Simulation summary

According to r2SCAN+U+rVV10, Mg2FeI6 (magnesium iron iodide) (C2/m) has a hole effective mass at 7° from the a axis of 1.5 mₑ, an effective mass of holes in the b direction of 2.8 mₑ and a mh at 7° to the (001) plane normal of 3.1 mₑ. At the r2SCAN+rVV10 level, Cu6Zn5Ge (copper zinc germanide) (P2/m) shows a V/N of 12 A^3/atom. According to r²SCAN, TaAuGa2 intermetallic (P4/mmm) has a bulk modulus of 159 GPa. In experiments on ZrIrSn (P-62m), the volume is 18.88 Å³/atom (diffraction). According to r²SCAN, ZrIrSn intermetallic (P-62c) (no spin) has a V/N of 19 A^3/atom. According to r²SCAN, Y5Mg2Fe2 intermetallic (Cmce) has a net magnetization of 0.0 Bohr magnetons per atom. At the r2SCAN+rVV10 level, orthorhombic Pd3S(001) on a cubic CoSi2(110) substrate shows a work of separation W_sep of 3.04 J/m2 and a d_min (film–substrate) of 2.34 Å. At the r²SCAN level, TiRh4Ga3 intermetallic (P4/mmm) shows a V/N of 14 A^3/atom. According to r²SCAN, IrPd2In4 intermetallic (I4/mmm) has an unscreened Drude ħω_p of 6.06 eV, a lowest principal unscreened plasma frequency of 5.94 eV, a lowest plasmon frequency of 11.77 eV, a percentage of solar radiation absorbed by an opaque slab of 39 %, a VLT (10 nm film) of 37 % and a width of the photon-energy range with hyperbolic dispersion of 0.00 eV.